DFT results

DFT-r2SCAN gives Al2In2RhSr (space group Pmma) a strontium 4d density of states at the Fermi energy per eV per strontium atom of 0.22, a rhodium 4d density of states at the Fermi energy per eV per rhodium atom of 0.18, an indium 5s density of states at the Fermi energy per eV per indium atom of 0.017, an indium 5p density of states at the Fermi energy per eV per indium atom of 0.24 and an aluminum 3p density of states at the Fermi energy per eV per aluminum atom of 0.15.
DFT-r2SCAN predicts that IrLa3Pt (space group C2/m) has a bare conduction-electron plasma energy Ep of 2.54 eV, a minimum principal-axis bare plasma energy ħω_p,min of 2.34 eV, a lowest plasmon energy ħω_pl of 11.08 eV, a Q_LSP (−ε′/ε″) at 633 nm of 0.02, a solar absorptance of an opaque sample of 48 % and a luminous transmittance T_lum for a 10 nm thin film of 41 %.
r2SCAN+rVV10 with HSE06 band edges predicts that Pnma LaYO3(110) on Pnnm FeAs2(001) has a valence-band offset (LaYO3 minus FeAs2) of -2.76 eV and a conduction-band offset (LaYO3 minus FeAs2) of 2.27 eV.
r2SCAN, with independent particles predicts that Ba2NiO6Os (space group P-3m1) has a film k at 193 nm of 0.82, a n_film(193 nm) of 2.20 and a thickness needed to block 193 nm light to OD 3 of 127 nm.
DFT-r2SCAN gives CoEuH6Na (space group F-43m) a distance between the nearest cobalt and hydrogen atoms of 1.55 angstrom, a distance between the nearest europium and hydrogen atoms of 2.52 angstrom and a distance between the nearest sodium and hydrogen atoms of 2.52 angstrom.
r2SCAN+rVV10 gives K3LuP2 (space group Ibam) a me*[001] of 0.37 m₀, an electron effective mass along a of 0.43 m₀ and a me* along b of 0.48 m₀.
DFT-r2SCAN predicts that CaCu5Al2 (space group Immm) has a maximum ρλ over the transport axes of 14.0 ×10⁻¹⁶ Ω m².
DFT-r2SCAN predicts that Al2La2Mg15 (space group R-3m) has an abs(CQ) for Al of 4.45 MHz and a position of the highest-frequency peak in the aluminum NQR spectrum of 1.33 MHz.
DFT-r2SCAN gives ε1-copper germanide (space group Pmmn) (uniaxially strained by +0.8% along [010]) an average volume per atom of 12 Å³ per atom.
r2SCAN+rVV10 gives SrCaMgSbAs (space group Cmc21) (at 600 K) a phonon frequency below which 50% of the heat is carried for a grain size of 100 nm of 51 cm⁻¹ and a phonon frequency below which 90% of the heat is carried for a grain size of 100 nm of 105 cm⁻¹.
r2SCAN+rVV10 predicts that AlSnTe3 (space group P-31m) has a frequency of the lowest Γ-point optical mode (negative values denote imaginary frequencies) of 32.04 cm⁻¹.
DFT-r2SCAN predicts that Cu3Ti2TaO8 (space group P2/m) has a magnetization M of 0.0 μ_B/atom.
DFT-HSE06 predicts that neutral antisite Ga on the Au sublattice (4-fold site) in Au3Ba2Ga4In (space group P-4m2) (supercell size: 30 atoms) has an average DOS within approximately ±0.4 eV of the Fermi level of 0.400 states/eV per atom.
optB86b-vdW predicts that Bi2S3Sb2 (space group R-3m) has an average volume per atom of 27 Å³ per atom.
DFT-r2SCAN predicts that SbO(AsO4) (space group P212121) has a DOS effective mass md* of the conduction band of 0.43 m₀, an effective density of states for electrons at T = 300 K of 7e+18 cm^-3, a splitting between the lowest and second-lowest conduction bands of 1.71 eV, an effective mass of holes of 7.5 m₀, a DOS effective mass m*_DOS (holes) of 13 m₀ and a Nv at 300 K of 1.2e+21 cm^-3.
r2SCAN+U ΔSCF, scaled to measurement gives CaO6SiTe (space group P312) an estimated energy of the first Ce³⁺ 4f–5d absorption band of 3.67 eV.
DFT-r2SCAN gives thortveitite-type Mg2As2O7 (space group C2/m) a density of 3.97 g/cm3, an energy above the convex hull of competing phases of -3 meV atom⁻¹ and an atomisation energy per atom of 4.69 eV/atom. When Mg2As2O7 (C2/m) is measured, the density is 4.004 g/cm³ (thortveitite type, X-ray density).
DFT-HSE06 predicts that RbGaSnF6 (space group P3) has a calculated E_gap of 5.8 eV.
optB88-vdW predicts that a (11-20)-oriented AgCoH6K2 surface (space group P-3m1) (11.2 Å slab) has a surface electron affinity of 2.2 eV.
DFT-PBEsol predicts that Pb4S3Se2Zn (space group I4/mmm) has a second-order elastic constant C33 of 91.56 GPa, a second-order elastic constant C44 of 2.73 GPa and a Voigt-Reuss-Hill Poisson ratio ν_VRH of 0.334.
HSE06 with spin–orbit coupling gives electron transport in defect chalcopyrite magnesium gallium selenide a Seebeck coefficient at 600 K and a carrier concentration of 1e+18 cm⁻³ of -382 μV K⁻¹, a Seebeck coefficient at 600 K and a carrier concentration of 1e+19 cm⁻³ of -195 μV K⁻¹ and a Seebeck coefficient at 600 K and a carrier concentration of 1e+20 cm⁻³ of -65 μV K⁻¹.
DFT-HSE06 gives GaInPd2 (space group P4/mmm) a frequency of the lowest Γ-point optical mode (negative values denote imaginary frequencies) of 72.91 cm⁻¹.
SevenNet-0 (machine-learned potential) gives C2Ga2Nb3V (space group P3m1) a frequency of the lowest Γ-point optical mode (negative values denote imaginary frequencies) of 55.05 cm⁻¹.
r2SCAN+U gives Cr2P4O13 (space group P21/c) an average volume per atom of 12 Å³ per atom. In the lab, it shows a volume of 11.81 Å³/atom (diffraction).